HSE06 run on LiH in Fm-3m finished: Debye temperature = 1198 K [measured: Debye temperature = 1083 K (300 K, from elastic constants, from ultrasonic elastic constants)]